DFT results

formula, symmetry, system, method, remark, theoretical band gap [eV], measured
α-PtO2, P-3m1, -, DFT (LDA), -, 1.22, "PtO2 (P-3m1): band gap = 1.3 eV (film, optical)"
PtSc₆Cl₁₀, "P-1, No. 2", -, DFT-HSE06, -, 1.20, -
NaSm₃GeS₇, "P6₃, No. 173", -, DFT-HSE06, 4f levels left out, 3.01, -
KLiCuBr₃, "C2/m, No. 12", -, DFT-HSE06, -, 3.49, -
Cd₅HgO₆, "C2/m, No. 12", "biaxially strained by +1.6% in the (001) plane, cell otherwise fixed", DFT-r2SCAN, -, 0.00, -
2H-tungsten(IV) selenide, "P6₃/mmc, No. 194", -, evGW@r²SCAN, -, 1.53, band gap = 1.2 eV (2H)
Ta₂VO₆, "P-31m, No. 162", "(11-20) surface plane, 5.2 Å thin film", LDA+U, -, 0.00, -
Ca₄Bi₂O₉, "P2₁/c, No. 14", -, DFT-HSE06, -, 2.47, -
RuZnGe₄, "I4/mcm, No. 140", -, DFT-r2SCAN, -, 0.00, -
NaAlSe2, C2, "+2.4% uniaxial strain along [010], other dimensions held", DFT-r2SCAN, -, 3.26, -
CrNb₁₂O₁₀, "P4/mmm, No. 123", -, DFT-r2SCAN, -, 0.00, -
beta-tantalum heminitride, -, "(10-11) surface plane, 10.0 Å thin film", r²SCAN+SOC, -, 0.00, "bulk Ta2N (hexagonal, P63/mmc): band gap = 0 eV (metallic, no gap)"
Ga₂AlNP₂, "I-4m2, No. 119", -, r²SCAN+rVV10, -, 1.04, -
ZnCdHg₂Te₄, "P-42m, No. 111", -, HISS, -, 1.11, -
PbTa₅Ge₆, "Cmmm, No. 65", -, OFR2, -, 0.00, -
TaAuAl, "I4mm, No. 107", -, rSCAN, -, 0.00, -
Cu₆AlO₈Cl, "R-3m, No. 166", -, DFT-r2SCAN, -, 0.00, -
CsCrP2Se2S5, C2, -, DFT-HSE06, -, 2.81, -
Zr3S3Se2Te, Cm, -, OFR2, doubtful: the gap is so narrow that the bands may be crossed or inverted, 0.13, -
ZrTiSiGe, "Pm, No. 6", "(0 1 0) surface plane, 5.5 Å thin film", vdW-DF3-opt2, -, 0.00, -
K₄Ce₃HfS₈, "R-3m, No. 166", -, DFT-HSE06, -, 0.00, -
CeThPu₂P₄, "P2/m, No. 10", -, DFT-HSE06, -, 0.00, -
Pt₃Se₄, "Fd-3m, No. 227", -, DFT-r2SCAN, -, 0.00, -
B82-Zr₂Al, "P6₃/mmc, No. 194", -, DFT (LDA), -, 0.00, "Zr2Al (phase not stated): band gap = 0 eV (metallic, no gap)"